First-principles data

| compound | symmetry | system | expt. | functional | cell volume per atom [A^3/atom] |
|---|---|---|---|---|---|
| CeTb2YN4 | P2/m | - | - | r²SCAN | 15 |
| AuSn2 | Pnnm | biaxially strained by +1.5% in the (010) plane | unstrained AuSn2 (Pbca): volume = 23.72 Å³/atom (diffraction) | rev-vdW-DF2 | 26 |
| CaSn2S3 | I4/mmm | - | - | mBEEF | 25 |
| SrHg2F8 | I-4 | - | - | r²SCAN | 15 |
| PtCu3 | Pmmm | - | - | GGA-PBEsol | 12 |
| SiO2 | Ibam | - | SiO2 (P3221): volume = 12.58 Å³/atom (298 K, diffraction) | PET-OMAD-S (machine-learned potential) | 13 |
| BaRh2SnO6 | Cmcm | - | - | HSE06 | 15 |
| Mn3Ge | P6_3/mmc | - | - | SOGGA | 11 |
| LuIr3B | Pm-3m | - | - | SCAN | 14 |
| Sr4BiTeSBr | I-4m2 | - | - | GGA-PBEsol | 34 |
| MoAl | P-3m1 | - | - | r²SCAN | 15 |
| fluorite-type NiSi2 | - | biaxially strained by -1% in the (001) plane | unstrained NiSi2 (Fm-3m): volume = 13.17 Å³/atom (diffraction) | LDA | 13 |